{"compound": "hexagonal HfN3Nb2", "space_group": "P-6m2", "method": "PET-MAD-S 1.6 (machine-learned potential)", "lowest zone-center optical phonon frequency (negative if imaginary) [cm-1]": 71.55}
{"compound": "monoclinic aluminum niobate (AlNbO4)", "space_group": "P2_1/c", "method": "DFT-PBEsol", "lowest zone-center optical phonon frequency (negative if imaginary) [cm-1]": -70.08, "orientationally averaged electronic relative permittivity εr,∞": 5.384, "zero-frequency electronic refractive index (directional average)": 2.320}
{"compound": "indium phosphide (InP)", "system": "+1.8% shear strain between [001] and [110]", "method": "vdW-DF-cx", "lowest zone-center optical phonon frequency (negative if imaginary) [cm-1]": 296.6}
{"compound": "trigonal ordered Hf0.25Zr0.25Ti0.5S2", "space_group": "P3m1", "system": "-2% uniaxial strain along [11-20]", "method": "MACE-MPA-0+D3(BJ) (machine-learned potential)", "lowest zone-center optical phonon frequency (negative if imaginary) [cm-1]": 18.20}
{"compound": "cubic GaIrRhZn", "space_group": "F-43m", "system": "-3% biaxial strain in the (110) plane", "method": "MACE-MPA-0 (machine-learned potential)", "lowest zone-center optical phonon frequency (negative if imaginary) [cm-1]": 157.2}
{"compound": "HfTa2W8", "space_group": "C2/m", "method": "DFT-PBEsol", "lowest zone-center optical phonon frequency (negative if imaginary) [cm-1]": 101.7}
{"compound": "tetragonal LiTe2Y", "space_group": "I4_1/amd", "method": "WC", "lowest zone-center optical phonon frequency (negative if imaginary) [cm-1]": 38.18}
{"compound": "tetragonal AgInSe4Zn2", "space_group": "I-42m", "system": "-1.5% biaxial strain in the (001) plane", "method": "DFT-r2SCAN", "lowest zone-center optical phonon frequency (negative if imaginary) [cm-1]": 43.87}
{"compound": "orthorhombic Mo3Ni", "space_group": "Cmmm", "method": "DFT-PBEsol", "lowest zone-center optical phonon frequency (negative if imaginary) [cm-1]": 64.88, "λ": 0.642, "mean free path le of conduction electrons at 300 K [nm]": 5.364}
{"compound": "Al4N2PAs", "space_group": "Pm", "method": "DFT-r2SCAN", "lowest zone-center optical phonon frequency (negative if imaginary) [cm-1]": 95.98}
{"compound": "monoclinic scandium oxide (Sc2O3)", "space_group": "C2/m", "lab value": "Sc2O3 (Ia-3): electronic permittivity 4 (from n squared), refractive index 1.96 (polycrystal, at 1060 nm)", "method": "DFT-r2SCAN", "lowest zone-center optical phonon frequency (negative if imaginary) [cm-1]": 104.4, "orientationally averaged electronic relative permittivity εr,∞": 4.278, "zero-frequency electronic refractive index (directional average)": 2.068}
{"compound": "trigonal CuGa3Ni2", "space_group": "P-3m1", "method": "DFT-HSE06", "lowest zone-center optical phonon frequency (negative if imaginary) [cm-1]": 78.73}
{"compound": "rhombohedral ordered Cd0.25Hg0.25Zn0.5S", "space_group": "R3m", "method": "DFT-r2SCAN", "lowest zone-center optical phonon frequency (negative if imaginary) [cm-1]": 24.76}
{"compound": "HfV2N", "space_group": "P4/nmm", "method": "DFT-r2SCAN", "lowest zone-center optical phonon frequency (negative if imaginary) [cm-1]": 80.61}
{"compound": "cubic ordered Hf0.5Ti0.5Ta2", "space_group": "F-43m", "method": "DFT-PBEsol", "lowest zone-center optical phonon frequency (negative if imaginary) [cm-1]": 25.74}
{"compound": "epsilon-InSe", "space_group": "P-6m2", "system": "-2% uniaxial strain along [0001]", "method": "r²SCAN+D3(BJ)", "lowest zone-center optical phonon frequency (negative if imaginary) [cm-1]": 21.07}